Calculated properties

DFT-PBEsol predicts that Hg3STe2 (I-4m2, no. 119) has a bulk modulus of 46 GPa.
As measured, Pt3Y (Pm-3m) has a volume of 16.93 Å³/atom (diffraction). DFT (LDA) gives AuCu3-type Pt3Y a V/N of 16.4 Å³/atom.
optB88-vdW predicts that Ti4CN2 (I4/mmm, no. 139) has a density of electronic states g(E) within roughly 0.2 eV on either side of the Fermi level of 0.620 states/eV per atom.
DFT-r2SCAN gives ThSc2S4 (C2/m, no. 12) a bulk modulus of 73 GPa.
DFT (LDA) predicts that Ca2NaN (P6_3/mmc, no. 194) has a V/N of 24.7 Å³/atom.
As measured, Cu (Fm-3m) at ambient pressure has a Poisson's ratio of 0.326, a longitudinal speed of sound of 5 km/s (298 K) and a transverse speed of sound of 2325 m/s (293 K). As measured, Cu (cubic, Fm-3m) at ambient pressure has a C44 of 75.4 GPa (single crystal, 298 K). As measured, Cu (fcc, Fm-3m) at ambient pressure has a Debye temperature of 315 K (298 K). DFT-PBEsol gives fcc copper (P = 3 GPa) a c44 of 98.44 GPa, a Poisson's ratio (Voigt–Reuss–Hill average) of 0.344, an isotropic aggregate VP of 5.273 km/s, an aggregate shear-wave velocity VS of 2.571 km/s and a Debye temperature from elastic constants of 384.8 K.
DFT-r2SCAN predicts that VNa2KO4 (P2_1/m, no. 11) has a computed smallest valence-to-conduction band separation at the same k-point of 4.30 eV.
r2SCAN+rVV10 predicts that MgAl3Te4I (P3m1) has a wavenumber of the most intense Raman band in the region above 50 cm⁻¹ of 98 cm⁻¹, a scattering efficiency S of the strongest band at Raman shifts above 50 cm⁻¹ of 2532.5 10⁻⁹ per cm and steradian, a Raman efficiency summed over all non-longitudinal modes above 50 cm⁻¹ of 3960.2 10⁻⁹ per cm and steradian, a fraction of the total integrated Raman intensity in the strongest peak of 64 % and a highest zone-centre vibrational wavenumber excluding the longitudinal-optical (LO) shift of 433 cm⁻¹.
GFN1-xTB (tight binding) predicts that ordered Al0.5Ga0.5P (P-4m2, no. 115) has a V/N of 21.9 Å³/atom.
r2SCAN+rVV10 gives Eu2PO3N (C2/m) a density ρ of 7.10 g cm⁻³, an energy relative to the most stable decomposition products of 34 meV/atom and a cohesion energy of 5.72 eV/atom.
DFT-r2SCAN predicts that Sn2InRhBa (I4mm, no. 107) has a computed band gap of 0.00 eV.
DFT-r2SCAN gives AlPtCoMn (F-43m, no. 216) a density ρ of 10.54 g cm⁻³, an energy relative to the most stable decomposition products of -63 meV/atom, a cohesion energy of 5.02 eV/atom and a density of states at the Fermi level of 0.21 per eV per atom.
the Bethe-Salpeter equation (on r2SCAN's bands) predicts that magnesium tungstate (MgWO4) (C2/m, no. 12) (gap: G0W0) has a lowest singlet exciton binding energy from the Bethe–Salpeter equation of 1.810 eV, an energy separation from S1 to the first bright excitonic state of 910 meV, an offset above S1 of the lowest singlet exciton that is not optically dark of 35 meV, a total oscillator strength per unit volume of the lowest-energy bright exciton of 0.22 per nm³, an oscillator strength of the first bright exciton along its strongest polarization direction of 0.6 per nm³ and an energy of the lowest singlet exciton relative to the lowest triplet of 426.4 meV.
DFT-PBEsol gives lutetium scandate (LuScO3) (P3m1, no. 156) a GH of 39.63 GPa, a VRH-averaged elastic modulus E of 110.4 GPa, a c11 of 288.4 GPa, a c12 of 170.7 GPa and a c13 of 117.4 GPa.
r2SCAN+U gives MnMgF5 (P-1, no. 2) a total magnetic moment per atom of 0.00 μB/atom.
r2SCAN+U+rVV10 predicts that VCrTeBr3 (Pm, no. 6) has a density ρ of 5.14 g cm⁻³ and a density of states at the Fermi level of 0.082 per eV per atom.
Experiment gives YS (Fm-3m) at ambient pressure a C44 of 30 GPa, a Poisson's ratio of 0.284 (single crystal, isotropic average of ultrasonic single-crystal elastic constants) and a longitudinal speed of sound of 5.794 km/s (single crystal, isotropic average of ultrasonic single-crystal elastic constants). Experiment gives YS (NaCl structure, Fm-3m) at ambient pressure a Debye temperature of 387 K (from elastic constants). Experiment gives YS (NaCl type, Fm-3m) at ambient pressure a transverse speed of sound of 3181 m/s (polycrystal). DFT-PBEsol predicts that B1 yttrium monosulfide (P = 1.5 GPa) has a c44 of 25.24 GPa, a Poisson's ratio (Voigt–Reuss–Hill average) of 0.298, an isotropic aggregate VP of 5.983 km/s, an aggregate shear-wave velocity VS of 3.209 km/s and a Debye temperature from elastic constants of 392.8 K.
DFT-HSE06 predicts that Ti2Lu3Na7O12 (C2/m, no. 12) has a V/N of 12.2 Å³/atom.
r2SCAN, from the optical spectrum predicts that LuIr2 (Fd-3m) has a ħω_p (Drude) of 2.85 eV.
r2SCAN+rVV10 gives Nb2CSe2 (P3m1, no. 156) a formation energy from the elements of -0.93 eV/atom.
DFT-r2SCAN predicts that MoV3O8 (Cmmm, no. 65) has a highest magnetic moment on any atom of 1.19 μB, a net magnetization of 0.48 T and an energy advantage of parallel spin alignment over the best alternative arrangement of 87 meV per magnetic atom.
DFT-r2SCAN gives Ti2Hf4ScC (P-3m1, no. 164) a density ρ of 9.43 g cm⁻³, a cohesion energy of 6.06 eV/atom and a density of states at the Fermi level of 0.653 per eV per atom.
DFT-r2SCAN gives silver tetrachloroaurate (AgAuCl4) (C2/c, no. 15) a largest principal effective mass of holes of 6.40 m₀, a VB1–VB2 splitting at the VBM of 0.19 eV, a smallest vertical gap to the next band up among states near the conduction band edge of 0.00 eV, a smallest separation ΔE_min to the next band for near-edge hole states of 0.00 eV, a r2SCAN-calculated heaviest directional mass among electrons and holes of 10.22 m₀ and a r2SCAN DOS effective mass of the heavier carrier (electron or hole) of 6.08 m₀.
r2SCAN, on the structure from HSE06 predicts that Ga2SbP (P-4m2) has a high-frequency dielectric constant calculated with r2SCAN of 12.68.
VASP (mBJ) predicts that a 0.66-µm-thick Al3InP4 layer doped at 1 × 10¹⁵ cm⁻³ (remark: an upper limit) has a log10 of the tunneling current density at breakdown of -20 A/cm².
DFT-HSE06 predicts that ScKO2 (R-3m, no. 166) has a formation energy from the elements of -2.86 eV/atom.
In experiments on NaNO3 (R-3c), the formation enthalpy is -467.9 kJ/mol (298 K). r2SCAN0 predicts that nitratine (sodium nitrate) (R-3c, no. 167) has a formation energy from the elements of -0.96 eV/atom.
DFT (LDA) gives Cd5B3O9Br (Cm, no. 8) a formation energy from the elements of -1.84 eV/atom.
DFT-HSE06 predicts that ZnThAsN (P4/nmm, no. 129) has a total magnetic moment per atom of 0.00 μB/atom.
In experiments on SiO2 (Cc), the volume is 14.74 Å³/atom (diffraction). non-SCC DFTB (tight binding) predicts that silica (SiO2) (Cc, no. 9) has a V/N of 14.3 Å³/atom.
DFT-PBE gives BST50 (BaSrTi2O6) (Cm, no. 8) (+3.6% shear, axes [100] and [010]) an effective mass of electrons of 0.79 m₀.
PET-OMat-S (machine-learned potential) predicts that Al5MoWTi (P4/mmm, no. 123) (remark: without LO-TO splitting) has a highest Γ-point phonon frequency of 348 cm⁻¹.